Compound & Symmetry & Case & Method & Result & experiment \\
\hline
ZrC & P63/mmc & at 10 GPa & r2SCAN meta-GGA & lowest optical-branch frequency at the BZ center (negative for an imaginary mode) 222.5 cm⁻¹ & - \\
rhombohedral ordered Sn₀.₂₅Si₀.₇₅ & R3m & - & GGA-PBEsol & bulk modulus B_0 74 GPa & - \\
tetragonal Ra₂SnO₄ & I4/mmm & - & HSE06 hybrid DFT & total magnetic moment per atom 0.00 μB per atom & - \\
tetragonal NiSi₃P₄ & I4̄2m & ε_biax = -3% in the (001) plane & DFT-LDA & ΔE vs. the undeformed cell 18.67 meV atom⁻¹; average in-plane normal stress (+ tensile, − compressive) -6.103 GPa & - \\
tetragonal Sr₂Cu₂CoO₂S₂ & I4/mmm & - & r2SCAN meta-GGA & volume 15.6 Å³/atom & volume 15.68 Å³/atom (diffraction) \\
tetragonal Na₂MgHgSn₂ & P4/mmm & - & r2SCAN+rVV10 & ρ_calc 5.83 g/cm³; energy relative to the most stable decomposition products 60 meV atom⁻¹; atomization energy per atom 2.17 eV atom⁻¹; electronic DOS g(E_F) 0.33 per eV per atom & - \\
Ba2Fe4AsP3 & Amm2 & - & r2SCAN meta-GGA & volume 19.9 Å³/atom & - \\
tetragonal V₂Ga₄Ge & P4/mbm & - & r2SCAN+rVV10 & maximum local magnetic moment 1.48 μ_B; volume magnetization μ_0M 0.00 T; abs((N_↑ − N_↓)/(N_↑ + N_↓)) at E_F 0.0 %; magnetic energy difference ΔE = E_other − E_FM (lowest-energy other order) -57 meV per magnetic atom & - \\
LuOsIrB2 & Fdd2 & - & r2SCAN meta-GGA & bulk modulus B_0 210 GPa & - \\
CdVBr6 & C2 & - & r2SCAN+rVV10 & ρ_calc 4.60 g/cm³; energy relative to the most stable decomposition products 34 meV atom⁻¹; atomization energy per atom 2.83 eV atom⁻¹ & - \\
ZrNbO3(PO4) & P-3 & - & r2SCAN meta-GGA & enthalpy of formation -2.95 eV atom⁻¹ & - \\
orthorhombic Ca₃PN & Pnma & - & r2SCAN+rVV10 with independent particles and HSE06's gap & high-frequency dielectric constant ε_∞ in the independent-particle approximation 6.37; polarization anisotropy of the absorption onset 0.10 eV; optical absorption coefficient α at 589 nm 0.25 per μm & - \\
orthorhombic AlF₃ & Imma & - & r2SCAN meta-GGA & enthalpy of formation -3.82 eV atom⁻¹ & AlF3 (R-3c): formation enthalpy -356.3 kcal/mol (298 K) \\
rocksalt BaSe & - & - & GW (G₀W₀@PBE) & calculated minimum direct band gap 3.265 eV & smallest direct gap 3.66 eV (NaCl structure, 2 K, at X) \\
orthorhombic Ta₂O₅ & Cmmm & - & r2SCAN+rVV10 & calculated band-gap energy 2.69 eV & Ta2O5 (Amm2): band gap 4.0 eV (powder, diffuse reflectance) \\
tetragonal HfMn₅Ni & I4mm & - & r2SCAN meta-GGA & ρ_calc 8.22 g/cm³; energy relative to the most stable decomposition products 49 meV atom⁻¹; atomization energy per atom 4.00 eV atom⁻¹; electronic DOS g(E_F) 0.51 per eV per atom & - \\
orthorhombic LiC & Immm & ε_biax = +0.8% in the (001) plane & PET-OMAD-S+D3(BJ) (machine-learned potential) & volume 11.0 Å³/atom & unstrained LiC (Immm): volume 11.99 Å³/atom (diffraction) \\
simple cubic As & - & - & SCAN & calculated band-gap energy 0.00 eV & As (amorphous): band gap 1.18 eV (300 K) \\
ZnGaAsI & P-3m1 & - & r2SCAN+rVV10 & total magnetic moment per atom 0.00 μB per atom & - \\
monoclinic RbLiMoO₄ & Pc & - & HSE06 hybrid DFT & calculated band-gap energy 6.11 eV & - \\
Rb5S2Cl & P212121 & - & r2SCAN+rVV10 & ρ_calc 3.15 g/cm³; energy relative to the most stable decomposition products 26 meV atom⁻¹; atomization energy per atom 2.92 eV atom⁻¹ & - \\
ScNbCo2 & Fm-3m & - & r2SCAN meta-GGA & total magnetic moment per atom 0.51 μB per atom & - \\
antifluorite Na₂Se & - & - & GGA-PBEsol & volume 26.0 Å³/atom & volume 26.31 Å³/atom (diffraction) \\
As in GaN & - & - & VASP (PBE+U) & defect level position above E_v 0.2697 eV; hole capture barrier 0.00325 eV; peak temperature in the DLTS spectrum 128 K; radiative capture coefficient C_n 7.06 10⁻¹³ cm³/s & - \\